{"formula": "Ba3Sn2O7", "sg": "Cmmm", "xc": "r²SCAN+rVV10", "remark": "has imaginary modes; without LO-TO splitting", "highest-frequency Γ mode without LO–TO splitting [cm-1]": 705}
{"formula": "W-Ru-Al compound WRu₃Al₂", "sg": "P4/mmm", "case": "+2% (100) biaxial strain, out-of-plane dimension fixed", "xc": "DFT-r2SCAN", "remark": "without LO-TO splitting", "highest-frequency Γ mode without LO–TO splitting [cm-1]": 335}
{"formula": "gallium titanium fluoride Ga₂TiF₈", "sg": "C2/m", "xc": "r²SCAN+U", "remark": "without LO-TO splitting", "highest-frequency Γ mode without LO–TO splitting [cm-1]": 612}
{"formula": "Sr3MnTi2O9", "sg": "P-3m1", "xc": "r²SCAN+U", "remark": "without LO-TO splitting", "highest-frequency Γ mode without LO–TO splitting [cm-1]": 830}
{"formula": "Ti₃Rh₂NiGa₂Al", "sg": "Amm2", "xc": "SevenNet-0 (machine-learned potential)", "remark": "without LO-TO splitting", "highest-frequency Γ mode without LO–TO splitting [cm-1]": 280}
{"formula": "In₂Al₂N₃As", "sg": "Cm", "xc": "DFT-r2SCAN", "remark": "without LO-TO splitting", "highest-frequency Γ mode without LO–TO splitting [cm-1]": 677}
{"formula": "Ti-Zn-Sn compound Ti₂ZnSn", "sg": "P4/mmm", "xc": "DFT-PBEsol", "remark": "without LO-TO splitting", "highest-frequency Γ mode without LO–TO splitting [cm-1]": 242}
{"formula": "yttrium rhodium hydride YRhH₆", "sg": "R3̄m", "xc": "PET-OMAD-S (machine-learned potential)", "remark": "without LO-TO splitting", "highest-frequency Γ mode without LO–TO splitting [cm-1]": 2045}
{"formula": "LiBaAgGeS₄", "sg": "I4̄", "xc": "DFT-r2SCAN", "remark": "without LO-TO splitting", "highest-frequency Γ mode without LO–TO splitting [cm-1]": 389}
{"formula": "Pd-Ag-Sn compound Pd₅AgSn₃", "sg": "P6₃/mcm", "xc": "MACE-MPA-0 (machine-learned potential)", "remark": "without LO-TO splitting", "highest-frequency Γ mode without LO–TO splitting [cm-1]": 186}
{"formula": "lanthanum magnesium nitride La₂MgN₃", "sg": "Immm", "xc": "DFT-HSE06", "remark": "without LO-TO splitting", "highest-frequency Γ mode without LO–TO splitting [cm-1]": 701}
{"formula": "zircon-type lutetium vanadate", "case": "6 GPa", "xc": "DFT-r2SCAN", "remark": "without LO-TO splitting", "highest-frequency Γ mode without LO–TO splitting [cm-1]": 955, "observed": "LuVO4 (I41/amd) at ambient pressure: highest zone-centre phonon 901 cm⁻¹ (Raman)"}
{"formula": "ordered PtAl₀.₂₅Ga₀.₇₅Ge", "sg": "P4̄3m", "case": "uniaxial strain ε = -1% along [001]", "xc": "DFT-r2SCAN", "remark": "without LO-TO splitting", "highest-frequency Γ mode without LO–TO splitting [cm-1]": 279}
{"formula": "MgHfCuZn", "sg": "F-43m", "xc": "DFT-PBEsol", "remark": "without LO-TO splitting", "highest-frequency Γ mode without LO–TO splitting [cm-1]": 271}
{"formula": "lithium tantalum oxide LiTaO₂", "sg": "P6₃/mmc", "xc": "DFT-r2SCAN", "remark": "without LO-TO splitting", "highest-frequency Γ mode without LO–TO splitting [cm-1]": 694}
{"formula": "ordered Mg₀.₁₂₅Zn₀.₈₇₅S₀.₈₇₅Se₀.₁₂₅", "sg": "P3m1", "xc": "DFT-r2SCAN", "remark": "without LO-TO splitting", "highest-frequency Γ mode without LO–TO splitting [cm-1]": 402}